DFT results

Within r2SCAN+U, CuMnPu2O8 in Cmmm is found to have a dNN(Mn–O) of 1.86 angstrom, a dNN(Cu–O) of 1.89 angstrom and a dNN(Pu–O) of 2.07 angstrom.
Ag3YOCl4 in P4/nmm was studied in r2SCAN, where its shear modulus of elasticity equals 13 GPa and its Young's modulus of elasticity equals 35 GPa.
MoYNa2F8 in P2/m was studied in r2SCAN+U, where its E_form equals -3.40 eV atom⁻¹.
C14H12CuN4O4 in C2/c was studied in r2SCAN+rVV10, where its elastic constant C11 equals 113 GPa, its elastic constant C12 equals 11.3 GPa, its elastic constant C13 equals 3.5 GPa, its elastic constant C22 equals 21.1 GPa, its elastic constant C23 equals 16.7 GPa and its elastic constant C33 equals 22.8 GPa.
Within r2SCAN+rVV10, MgSn2Se4 in C2 is found to have a linear pressure coefficient of Eg of -546 meV/GPa, a theoretical band gap volume deformation potential of 9.56 eV, a theoretical slope of the minimum direct gap vs. ln(V/V0) of 3.84 eV and a bulk modulus B of 17.5 GPa.
In3S4 in Fd-3m was studied in r2SCAN, where its electric field gradient Vzz at S equals 6.43 ×10²¹ V/m², its S-site field-gradient asymmetry parameter equals 0.00, its S quadrupolar coupling constant CQ (absolute value) equals 10.8 MHz and its max. NQR freq. (S) equals 5.39 MHz.
Within r2SCAN+SOC, MnFe2SnN in P4/mmm is found to have an anisotropy constant K of -1.35 MJ/m³, a magnetocrystalline anisotropy energy of -0.18 meV per magnetic atom and a spin magnetization μ₀M of 0.32 T.
RbK3Cd2H8 in P-3m1 was studied in r2SCAN shifted to the HSE06 gap, where its photon energy hν at the 1 per micron onset of direct absorption equals 4.15 eV, its theoretical onset energy in excess of the band gap Eg equals 0.01 eV, its photon energy hν at the 10 per micron onset of direct absorption equals 4.86 eV, its direct absorption coefficient at 589 nm equals 0.00 per μm and its ideal solar cell efficiency η (thickness L = 0.5 μm, direct absorption) equals 0.0 %.
GaAs0.5Sb0.5/In0.375Al0.1875Ga0.4375Sb on InAs(001) was studied in HSE06+SOC, where its conduction band offset of the second layer with respect to the first layer equals 0.506 eV, its valence band offset of the first layer with respect to the second layer equals -0.178 eV, its theoretical energy gap of the first layer equals 0.299 eV and its theoretical energy gap of the second layer equals 0.627 eV.
Within r2SCAN+rVV10 with HSE06 band edges, a Ba monovacancy (V_Ba) in Ba3Sb2S7 in C2/c (8f site at (0.13, 0.26, 0.44), most favorable growth conditions for the defect) (remark: further charges may be stable) is found to have a formation energy for EF in the middle of the band gap of 1.48 eV.
TiP-type molybdenum monocarbide (external pressure of 8 GPa) was studied in LDA, where its volume per atom equals 9.9 Å³ per atom.
Within r2SCAN, LaYAu4 in C2/m is found to have an electric field gradient Vzz at La of -3.72 ×10²¹ V/m², a La-site field-gradient asymmetry parameter of 0.92, a La quadrupolar coupling constant CQ (absolute value) of 18.5 MHz, a max. NQR freq. (La) of 3.61 MHz, an electric field gradient Vzz at Y of 1.61 ×10²¹ V/m² and an Y-site field-gradient asymmetry parameter of 0.62.
Within r2SCAN, Ti2AlSn in I-4m2 is found to have a theoretical electronic band gap Eg with SOC included of 0.00 eV.
Cd vacancy in CdGeN2 in Pna21 was studied in r2SCAN with HSE06 band edges, where its (2−/1−) thermodynamic transition level above the valence band edge equals 1.36 eV and its (2−/1−) thermodynamic transition level below the conduction band edge equals 0.90 eV.
a RbSmO2(0001)/cubic ZrO2(111) stack was studied in r2SCAN+rVV10, where its W_sep equals 0.26 J m⁻², its minimum interfacial distance equals 3.32 angstrom and its potential step due to the interface dipole equals -1.55 eV.
Experimentally, CsBr (Pm-3m) has a highest zone-centre phonon of 76.39 cm⁻¹ (measured phonon dispersion). CsCl-type cesium bromide was studied in r2SCAN+rVV10 (remark: without LO-TO splitting), where its ω_max(Γ) equals 79 cm^-1.